DFT results

## Si40Se60 glass
r²SCAN+rVV10 results
remark: a learned potential made the glass
clamped-ion relative permittivity: 5.10
zero-frequency dielectric constant: 6.77

## C12H18S6 (space group R-3, rhombohedral)
r²SCAN+rVV10 shifted to the HSE06 gap results
index of refraction at 589 nm for light polarized perpendicular to the c-axis: 2.00
refractive index along the c axis at 589 nm: 1.89

## pyrite-type PtP2
PET-OMat-S (machine-learned potential) results
G_VRH: 120.0 GPa
Young's modulus (Voigt–Reuss–Hill average): 289.6 GPa
C11: 377.1 GPa
C12: 58.41 GPa
C44: 99.07 GPa
Poisson's ratio (Voigt–Reuss–Hill average): 0.207

## tetragonal AgGaS2
PET-OMAD-S (machine-learned potential) results
average lattice thermal conductivity at 300 K: 1.741 W/m-K
in-plane (⊥ c) lattice thermal conductivity at 300 K: 1.740 W/m-K
lattice thermal conductivity κ_L along c at 300 K: 1.741 W/m-K
average κ_L at 300 K (isotopically pure): 1.748 W/m-K
measured: thermal conductivity = 0.015 W/(cm K) (chalcopyrite), thermal conductivity = 1.5 W/(m K) (in the basal plane, 300 K), thermal conductivity = 1.4 W/(m K) (along c, 293 K)

## Hf2InN (space group P63/mmc, hexagonal)
HSE06 results
magnetization M: 0.00 Bohr magnetons per atom

## KLa2CuSe4 (space group Cmcm)
r²SCAN + SOC results
r²SCAN energy gap with spin-orbit interaction: 1.19 eV

## C15 GdRh2
optB86b-vdW results
μ_spin(Gd): 6.97 μ_B

## 60HfO2–28ZrO2–12TiO2 glass (mol%)
r2SCAN results
remark: a learned potential made the glass
zero-frequency dielectric constant: 20.5

## BaP4Te2 (space group Pnma, orthorhombic), carbon substitutional on phosphorus, site 8d at 0.07 0.01 0.46
HSE06 results
charge-state transition level (3+/+) referenced to the VBM: 0.20 eV
charge-state transition level (3+/+) under the CBM: 1.50 eV
charge-state transition level (+/0) referenced to the VBM: 0.24 eV
charge-state transition level (+/0) under the CBM: 1.47 eV
charge-state transition level (0/-) referenced to the VBM: 0.54 eV
charge-state transition level (0/-) under the CBM: 1.17 eV

## Sr3Ga2P4 (space group C2/c, monoclinic), gallium antisite on the phosphorus site, site 8f at 0.12 0.32 0.02
DD-RSH-CAM results
charge-state transition level (2+/+) referenced to the VBM: 0.25 eV
charge-state transition level (2+/+) under the CBM: 1.69 eV
charge-state transition level (+/0) referenced to the VBM: 0.43 eV
charge-state transition level (+/0) under the CBM: 1.51 eV
charge-state transition level (0/-) referenced to the VBM: 0.80 eV
charge-state transition level (0/-) under the CBM: 1.14 eV

## Sc4Rh2PdZn (space group R-3m, rhombohedral)
r2SCAN results
ε_1 at 633 nm: -2.1
ε_2 at 633 nm: 9.4

## HfIrAl (space group P-62m, hexagonal)
r2SCAN results
mean Hf Bader volume: 13.3 Å³
mean Ir Bader volume: 30.3 Å³
mean Al Bader volume: 7.4 Å³

## ZrTiN2 (space group Cm, monoclinic)
SevenNet-0 (machine-learned potential) results
formation enthalpy: -1.71 eV per atom

## La3ZrSb5 (space group P63/mcm, hexagonal)
r²SCAN+rVV10 results
root mean square atomic displacement (La, ∥ c, 298 K): 0.086 Å
rms vibrational amplitude of lanthanum in a direction perpendicular to c at 298 K: 0.092 Å
root mean square atomic displacement (Zr, ∥ c, 298 K): 0.077 Å
rms vibrational amplitude of zirconium in a direction perpendicular to c at 298 K: 0.080 Å
root mean square atomic displacement (Sb, ∥ c, 298 K): 0.091 Å
rms vibrational amplitude of antimony in a direction perpendicular to c at 298 K: 0.087 Å

## ZrPb (space group Cmcm)
HISS results
volume: 24.3 Å3/atom

## Y4Pd3Al16 (space group P4/mmm, tetragonal)
r2SCAN results
interband contribution to ε_2 at 3 eV: 20
interband contribution to ε_2 at 5 eV: 8.2

## Rb3TlTe4 (space group Immm)
r²SCAN + SOC results
valence-band spin-splitting energy: 0.00 meV
coefficient α of the SOC-induced valence-band spin splitting: 0.00 eV Å
spin splitting of the conduction band: 0.00 meV
spin-splitting coefficient α for conduction electrons: 0.00 eV Å

## Zr2VMo2 (space group R-3m, rhombohedral)
PET-MAD-S 1.6 (machine-learned potential) results
C44: 44.13 GPa
Poisson's ratio (Voigt–Reuss–Hill average): 0.386
isotropic aggregate V_P: 4.755 km/s
polycrystalline transverse sound velocity: 2.052 km/s
Debye temperature from elastic constants: 264.9 K

## kappa-Al2O3
r2SCAN results
Pugh's ratio B/G: 1.91
longitudinal sound velocity: 10.0 km/s
transverse sound velocity: 5.57 km/s
Debye velocity: 6.20 km/s
Θ_D: 888 K
minimal lattice thermal conductivity (k_min): 2.7 W/m-K
measured: Al2O3 (phase not stated): transverse speed of sound = 6.373 km/s (polycrystal, 298 K, ultrasonic); Al2O3 (sapphire, R-3c): longitudinal speed of sound = 10.86 km/s; Al2O3 (α-Al2O3, R-3c): Debye temperature = 1035 K (298 K, from elastic constants, Hill average of single-crystal constants, resonance)

## Zr4AgAl3 (space group I4/mmm, tetragonal)
PET-OMat-S (machine-learned potential) results
frequency of the lowest Γ-point optical mode (negative values denote imaginary frequencies): 93.98 cm⁻¹

## Fe2P-type Pd2Ge
r²SCAN0 results
magnetization M: 0.00 Bohr magnetons per atom

## chalcopyrite ZnSiP2 (space group I-42d, tetragonal), +2% biaxial strain in the (100) plane, other dimensions held
PBEsol results
energy relative to the unstrained structure: 8.697 meV/atom
mean in-plane stress σ_∥ (positive = tensile): 3.894 GPa

## CuTiPSe5 (space group P-1, triclinic), vacant titanium site, site 2i at 0.23 0.5 0.5, in the growth that favours it most
r²SCAN+rVV10 with HSE06 band edges results
remark: further charges may be stable
defect formation energy at the valence band maximum (q = +2): 1.52 eV
defect formation energy at the valence band maximum (q = +1): 1.46 eV
defect formation energy at the valence band maximum (q = 0): 1.72 eV
defect formation energy at the valence band maximum (q = -1): 2.49 eV
defect formation energy at the valence band maximum (q = -2): 2.88 eV
defect formation energy at the valence band maximum (q = -3): 3.81 eV

## Ba3InRh2O9 (space group P63/mmc, hexagonal)
r2SCAN results
distance to the convex hull: 0.0 meV/atom
cohesive energy (E_coh): 4.98 eV per atom
density: 6.88 g/cc

## HfTaGe (space group P4/nmm, tetragonal)
PBEsol results
K_0: 170 GPa

## Zr2CN (space group R-3m, rhombohedral)
r2SCAN results
plasma frequency ω_p: 6.46 eV
rms band velocity at the Fermi level: 8.97 ×10⁵ m/s
ρ_0 × λ: 10.9 ×10⁻¹⁶ Ω m²
ω_p,min: 6.36 eV
maximum plasma frequency: 6.52 eV
resistivity–mean free path product along the best axis: 10.8 ×10⁻¹⁶ Ω m²

## Ir5Si11 (space group Im-3m, cubic)
r2SCAN results
volume: 15.3 Å3/atom

## MgZn2Cl6 (space group Ibam, orthorhombic)
r²SCAN+rVV10 results
Zn–Cl nearest-neighbor distance: 2.26 Å
Mg–Cl nearest-neighbor distance: 2.35 Å

## MgZn7Se8 (space group F-43m)
r2SCAN results
slope of E_g(T) at T = 300 K: -0.42 meV/K
zero-point renormalization of the band gap: -88 meV
E_g(300 K) − E_g(static lattice): -177 meV
E_g(300 K) − E_g(0 K): -89 meV
orientationally averaged clamped-ion permittivity: 6.10

## β-NaBH4 (space group P42/nmc, tetragonal), n-type carriers
HSE06 + SOC results
Seebeck coefficient at 300 K and a carrier concentration of 1e+18 cm⁻³: -486 μV/K
Seebeck coefficient at 300 K and a carrier concentration of 1e+19 cm⁻³: -292 μV/K
Seebeck coefficient at 300 K and a carrier concentration of 1e+20 cm⁻³: -134 μV/K
Seebeck coefficient at 300 K and a carrier concentration of 1e+21 cm⁻³: -56 μV/K

## Pt9ZnGa2 (space group P4/mmm, tetragonal)
r2SCAN results
mean Pt Bader volume: 16.5 Å³
mean Zn Bader volume: 9.7 Å³
mean Ga Bader volume: 10.2 Å³

## BaNiCr2O8 (space group R-3)
r²SCAN+U results
K_0: 56 GPa